Computed values

C6H8MnN10O2 (space group Aea2, orthorhombic) by r2SCAN+rVV10 => V/N 9.4 Å³/atom [experiment: volume 9.71 Å³/atom (113 K, diffraction)]